Simulation summary

| Compound | Symmetry | System | Functional | Mean atomic volume [Å³ per atom] | measured |
|---|---|---|---|---|---|
| zinc blende beryllium selenide | F-43m | - | r2SCAN meta-GGA | 17.2 | - |
| antifluorite dimagnesium germanide | - | at 3 GPa | PET-OMAD-S (machine-learned potential) | 20.3 | - |
| AgHgVO4 | Imma | - | r²SCAN+U | 14.4 | AgHgVO4 (C2): volume = 14.04 Å³/atom (293 K, diffraction) |
| LaAuGe | P63mc | -0.75% biaxial strain in the (0001) plane | DFT-LDA | 22.4 | unstrained LaAuGe (P63mc): volume = 23.45 Å³/atom (diffraction) |
| trigonal rubidium hexafluoronickelate(IV) | P-3m1 | - | r2SCAN meta-GGA | 15.3 | Rb2NiF6 (Fm-3m): volume = 16.83 Å³/atom (diffraction) |
| D022 InPd3 | - | - | DFT (PBEsol) | 15.6 | - |
| 6H-carborundum | P63mc | - | GFN1-xTB (tight binding) | 11.3 | volume = 10.36 Å³/atom (6-layer polytype, diffraction) |
| tetragonal BaIrB | P4/nmm | - | r²SCAN+rVV10 | 25.0 | - |